1. CaMg2Bi2 intermetallic (space group P-3m1, no. 164), Ca vacancy (VCa), in the growth that favours it most: r2SCAN+rVV10 with HSE06 band edges E_f(q = 0, E_F = E_VBM) 1.21 eV, E_f(q = -1, E_F = E_VBM) 1.22 eV, E_f(q = -2, E_F = E_VBM) 1.28 eV
2. CaMnFeSi2 (space group I-4m2): r2SCAN meta-GGA zz component of the Ca electric-field-gradient tensor in its principal axis system -1.12 ×10²¹ V/m², electric field gradient asymmetry η at the calcium nucleus 0.38, Ca NQCC (absolute value) 1.10 MHz, highest Ca NQR frequency 0.233 MHz, zz component of the Mn electric-field-gradient tensor in its principal axis system 1.09 ×10²¹ V/m², electric field gradient asymmetry η at the manganese nucleus 0.18
3. AgCdInSe3 (space group Cm), electrons: r2SCAN + spin-orbit coupling (remark: The undoped crystal's own electrons and holes change the coefficient by 10 μV/K or more up to 10¹⁸ per cm³ at 600 K and up to 10¹⁹ at 900 K, and the second set's often at heavier doping and lower temperature too. Those values hang on the gap, and on giving electrons and holes the same relaxation time. r2SCAN usually makes a gap too narrow. HSE06 gives these bands a gap of 0.71 eV) Seebeck coefficient at room temperature and a carrier concentration of 1e+18 cm⁻³ -160 μV/K, Seebeck coefficient at room temperature and a carrier concentration of 1e+19 cm⁻³ -56 μV/K
4. 2H-stannic sulfide, +0.75% shear strain between [1-100] and [0001]: RS-DDH computed E_g (direct) 2.773 eV; vs experiment: unstrained SnS2 (P-3m1): smallest direct gap 2.88 eV (optical measurement)
5. SrAl3 intermetallic (space group P63/mmc, no. 194): r2SCAN meta-GGA mean atoms-in-molecules (AIM) basin volume for Sr 20.6 Å^3, mean atoms-in-molecules (AIM) basin volume for Al 25.5 Å^3
6. Co3Si (space group P63/mmc), Co 2p core level, reference: CoTe2, in space group 164: r2SCAN meta-GGA binding energy with respect to E_F 778.18 eV, shift in binding energy 0.12 eV, core-level shift in the initial-state approximation 0.73 eV, screening contribution to ΔE_B -0.60 eV
7. calcium iridium oxide (CaIrO4) (space group Pc, no. 7): r2SCAN meta-GGA CBM effective mass 2.10 m₀
8. rubidium thallium barium chloride (RbTlBa2Cl6) (space group R3, no. 146): PET-OMAD-S (machine-learned potential) cell volume per atom 37 Å^3/atom